DFT results

AgCu19 (P-1) by DFT-r2SCAN → a 4.411 Å, unit-cell parameter b 5.712 Å, unit cell dimension c 9.885 Å
C14H12CoN2O10 (P-1), at 4 GPa by r2SCAN+rVV10 → a 4.728 Å, unit-cell parameter b 6.061 Å, unit cell dimension c 11.61 Å, ρ 2.279 g/cm³, mean NN distance 1.169 Å, shortest Co–neighbor distance in the first coordination shell 2.060 Å
CsIO3 (R3m) by r2SCAN0 → a 6.615 Å, unit cell dimension c 8.028 Å; vs measured: a = 6.605 Å
KV4O10 (Cmcm) by r2SCAN+rVV10 → a 3.641 Å, unit-cell parameter b 11.464 Å, unit cell dimension c 18.668 Å; vs measured: a = 3.678, b = 11.612, c = 18.633 Å (diffraction, on the paper's own axes)
MgZnPbSnS4 (P2/m), under uniaxial strain of -1.2% in the [010] direction by DFT-r2SCAN → a 6.757 Å, unit-cell parameter b 3.824 Å, unit cell dimension c 6.912 Å, ρ 5.352 g/cm³, mean NN distance 2.681 Å, shortest Pb–neighbor distance in the first coordination shell 2.938 Å
In2Al3N5 (R3m), +1% biaxial strain in the (0001) plane by DFT-r2SCAN → a 3.289 Å, unit cell dimension c 40.32 Å, ρ 5.020 g/cm³, mean NN distance 1.935 Å, shortest In–neighbor distance in the first coordination shell 2.096 Å, longest center-to-vertex distance in the In coordination polyhedron 2.182 Å
stibnite Sb2S3 (Pnma) by r2SCAN+D3(BJ) → a 11.46 Å, unit-cell parameter b 3.838 Å, unit cell dimension c 11.19 Å, ρ 4.587 g/cm³, mean NN distance 2.503 Å, ⟨dNN⟩ for S 2.509 Å; vs measured: a = 11.292, b = 3.828, c = 11.205 Å (128 K, diffraction, on the paper's own axes), density 4.56 g/cm³ (stibnite)
ordered In0.5Ga0.5P0.5As0.5 (Cm) by DFT-r2SCAN → a 13.61 Å, unit-cell parameter b 4.089 Å, unit cell dimension c 7.078 Å, ρ 4.976 g/cm³, mean NN distance 2.444 Å, β (conventional cell) 100.0 deg